First-principles data

When CdSc16Ge11 [P-4] is calculated with r²SCAN, the cell volume per atom is 20.4 Å³/atom.

When Nb7Zn16PN24 [Pm] is calculated with r²SCANh, the cell volume per atom is 12.2 Å³/atom.

We ran r²SCAN on Cu3Pd2 [I4/mmm] and found that its cell volume per atom is 12.9 Å³/atom.

We ran r²SCAN on Pd2VNb [P4/mmm] and found that its cell volume per atom is 15.3 Å³/atom.

When BeFeSi [P4/nmm] is calculated with r²SCAN, the cell volume per atom is 11.4 Å³/atom.

When BiSn2Au [R3m] is calculated with r²SCAN+rVV10, the cell volume per atom is 26.9 Å³/atom.

When CaSe2 [Cmcm] is calculated with TM, the cell volume per atom is 26.2 Å³/atom.

When C2H10Ce2F10N2 [C2/c] is calculated with r²SCAN+rVV10, the cell volume per atom is 9.2 Å³/atom.

When Zn2SnGeAsSb3 [P1] (at 0.5 GPa) is calculated with CHGNet 0.3.0 (machine-learned potential), the cell volume per atom is 28.7 Å³/atom.

We ran GFN1-xTB (tight binding) on Mo3S3Se2Te [P3m1] (remark: doubtful: it relaxed to a cell whose proportions differ from the given one's by over 8%) and found that its cell volume per atom is 18.6 Å³/atom.

We ran r²SCAN on InZn6Ca2 [P-3m1] and found that its cell volume per atom is 19.4 Å³/atom.

When Ba3Sc2Bi4 [C2/m] (-1.5% biaxial strain in the (100) plane) is calculated with r²SCAN, the cell volume per atom is 39.0 Å³/atom.

We ran HSE06+D3 on PbSe [Cmcm] and found that its cell volume per atom is 27.0 Å³/atom. Measurements on PbSe (Fm-3m) find a volume of 28.45 Å³/atom (120 K, diffraction).

We ran LDA on CaAl2Si2-type Cd2BaAs2 (external pressure of 2 GPa) and found that its cell volume per atom is 25.1 Å³/atom.

When ordered Sr1.75Ca0.25MnFeO6 [R3m] is calculated with r²SCAN+U, the cell volume per atom is 11.2 Å³/atom.

When PbTl [P4/mmm] is calculated with r²SCAN, the cell volume per atom is 30.6 Å³/atom.

When AuCu4Sb [F-43m] is calculated with r²SCAN, the cell volume per atom is 14.4 Å³/atom.

We ran PBEsol on NbBaNO2 [P4mm] and found that its cell volume per atom is 14.2 Å³/atom.

We ran r²SCAN on RhFeMnGe [Pmn2_1] and found that its cell volume per atom is 13.1 Å³/atom.

We ran r²SCAN on CuRh2Zr [Fm-3m] and found that its cell volume per atom is 15.0 Å³/atom.

We ran rSCAN on TiPtGa [P63/mmc] and found that its cell volume per atom is 15.2 Å³/atom.

We ran r²SCAN on Sc2InS4 [Fd-3m] and found that its cell volume per atom is 22.6 Å³/atom.

When Fe8Al4C [Pmm2] is calculated with r²SCAN, the cell volume per atom is 12.0 Å³/atom.

We ran r²SCAN on SrTlF3 [Pm-3m] (remark: doubtful: two programs disagree under PBEsol) and found that its cell volume per atom is 20.9 Å³/atom.

When CaAg2I4 [C2/m] is calculated with PBEsol, the cell volume per atom is 35.6 Å³/atom.

We ran r²SCAN on Lu2Sc6MgIr9 [R-3] and found that its cell volume per atom is 16.8 Å³/atom.

When TeO2 [C2] (+3% biaxial strain in the (100) plane) is calculated with PBEsol (remark: doubtful: it relaxed to a cell whose proportions differ from the given one's by over 8%), the cell volume per atom is 15.7 Å³/atom. As measured, unstrained TeO2 (P41212) has a volume of 14.70 Å³/atom (diffraction).

When Ti2ScCaBa2O9 [P-3m1] is calculated with HSE06, the cell volume per atom is 12.8 Å³/atom.

When K3In(AsO4)2 [C2/m] is calculated with r²SCAN, the cell volume per atom is 15.3 Å³/atom.

We ran r²SCAN+rVV10 on FrSrAs [P4/nmm] and found that its cell volume per atom is 41.3 Å³/atom.

We ran r²SCAN+rVV10 on CdPtMgLi [F-43m] and found that its cell volume per atom is 15.9 Å³/atom.

We ran EAM (force field) on Ni4Zr3 [I4/mmm] (remark: doubtful: it relaxed to a cell whose proportions differ from the given one's by over 8%) and found that its cell volume per atom is 15.0 Å³/atom.